First-principles data

Calculations on Rb2NiBr5 in I4mm with HSE06 hybrid DFT yield a calculated minimum vertical gap between the valence and conduction bands of 0.76 eV. Calculations on SrLaMnFeO6 in No. 51 with HSE06 hybrid DFT yield a calculated minimum vertical gap between the valence and conduction bands of 2.32 eV. Calculations on Cs2RbHgF5 in No. 71 with HSE06 hybrid DFT yield a calculated minimum vertical gap between the valence and conduction bands of 4.66 eV, a calculated E_gap with SO coupling of 4.14 eV and a calculated lowest direct energy gap with spin–orbit effects of 4.57 eV. Calculations on Tl4Zn3F10 in I4/mmm with HSE06 hybrid DFT yield a calculated minimum vertical gap between the valence and conduction bands of 4.81 eV, a calculated E_gap with SO coupling of 4.62 eV and a calculated lowest direct energy gap with spin–orbit effects of 4.62 eV. Calculations on LiMgVO4 in Cmcm with HSE06 hybrid DFT yield a calculated minimum vertical gap between the valence and conduction bands of 5.20 eV. In experiments on it, the band gap is 3.43 eV (powder, UV-Vis diffuse reflectance). With HSE06 hybrid DFT, we obtain for CdSc2S4 in No. 227 a calculated minimum vertical gap between the valence and conduction bands of 1.98 eV. As measured, it has a band gap of 2.3 eV (spinel). Calculations on Ca4N2S in Cmcm with GW (G₀W₀@r2SCAN) yield a calculated minimum vertical gap between the valence and conduction bands of 2.22 eV, a quasiparticle residue at the top of the valence band of 0.72 and a Z factor at the conduction band edge of 0.78. With HSE06 hybrid DFT, we obtain for LiMnHfS4 in No. 74 a calculated minimum vertical gap between the valence and conduction bands of 1.24 eV and a calculated E_gap with SO coupling of 1.09 eV. With r2SCAN+rVV10, we obtain for C13H16BF2NO3 in No. 1 a calculated minimum vertical gap between the valence and conduction bands of 2.52 eV. With HSE06 hybrid DFT, we obtain for RaHf(PO4)2 in No. 12 a calculated minimum vertical gap between the valence and conduction bands of 6.80 eV, a calculated E_gap with SO coupling of 6.73 eV and a calculated lowest direct energy gap with spin–orbit effects of 6.78 eV. Calculations on cesium tellurate (Cs2TeO4) in No. 62 with HSE06 hybrid DFT yield a calculated minimum vertical gap between the valence and conduction bands of 4.93 eV and a calculated E_gap with SO coupling of 4.93 eV. With r2SCAN meta-GGA, we obtain for La(SeO3)F in No. 2 a calculated minimum vertical gap between the valence and conduction bands of 4.79 eV. With HSE06 hybrid DFT, we obtain for CsHF3 in No. 14 a calculated minimum vertical gap between the valence and conduction bands of 4.19 eV and a calculated E_gap with SO coupling of 4.16 eV. With HSE06 hybrid DFT, we obtain for Ba2HfS4 in P21/m a calculated minimum vertical gap between the valence and conduction bands of 3.44 eV, a calculated E_gap with SO coupling of 3.44 eV and a calculated lowest direct energy gap with spin–orbit effects of 3.44 eV. With r2SCAN+rVV10, we obtain for C14H10CdN2O5 in No. 13 a calculated minimum vertical gap between the valence and conduction bands of 1.88 eV. Calculations on BaPdRhO6 in No. 149 with HSE06 hybrid DFT yield a calculated minimum vertical gap between the valence and conduction bands of 1.20 eV. With HSE06 hybrid DFT, we obtain for BaAgMgCl6 in No. 5 a calculated minimum vertical gap between the valence and conduction bands of 1.67 eV. Calculations on Pb3(B3O7)(NO3) in No. 62 with HSE06 hybrid DFT yield a calculated minimum vertical gap between the valence and conduction bands of 4.51 eV, a calculated E_gap with SO coupling of 4.30 eV and a calculated lowest direct energy gap with spin–orbit effects of 4.30 eV. Calculations on CrTa3N6 in Ia-3 with r2SCAN meta-GGA yield a calculated minimum vertical gap between the valence and conduction bands of 0.32 eV. With HSE06 hybrid DFT, we obtain for KNaTiS3 in Cmcm a calculated minimum vertical gap between the valence and conduction bands of 2.30 eV and a calculated E_gap with SO coupling of 2.24 eV. With HSE06 hybrid DFT, we obtain for BaIn2As2 in No. 11 a calculated minimum vertical gap between the valence and conduction bands of 0.60 eV and a calculated E_gap with SO coupling of 0.59 eV. Calculations on CuBe2Cl6 in No. 15 with r2SCAN+U+rVV10 yield a calculated minimum vertical gap between the valence and conduction bands of 1.58 eV. With HSE06 hybrid DFT, we obtain for FrSm2CuS4 in No. 63 (remark: 4f levels left out) a calculated minimum vertical gap between the valence and conduction bands of 1.84 eV, a calculated E_gap with SO coupling of 1.79 eV and a calculated lowest direct energy gap with spin–orbit effects of 1.82 eV. With HSE06 hybrid DFT, we obtain for ordered In0.5Al1.5O3 in No. 15 a calculated minimum vertical gap between the valence and conduction bands of 5.16 eV and a ρ of 4.64 g/cm3.